## ZrN (Fm-3m, Z = 4, diffraction)
Lab-measured results
cell volume V: 95.95 Å³, or 11.99 Å³ per atom